Simulation summary

1. La3BeTiS7 in P63: r2SCAN meta-GGA mean atomic volume 22.5 Å³/atom
2. Br₆Na₂NpRb in R3, no. 146: r2SCAN+rVV10 mean atomic volume 33.8 Å³/atom
3. calcite-type ScBO3 in R-3c: r2SCAN meta-GGA mean atomic volume 10.0 Å³/atom; vs expt.: volume = 9.93 Å³/atom (diffraction)
4. PdSSc₂ in Cmcm, no. 63: r2SCAN meta-GGA mean atomic volume 18.4 Å³/atom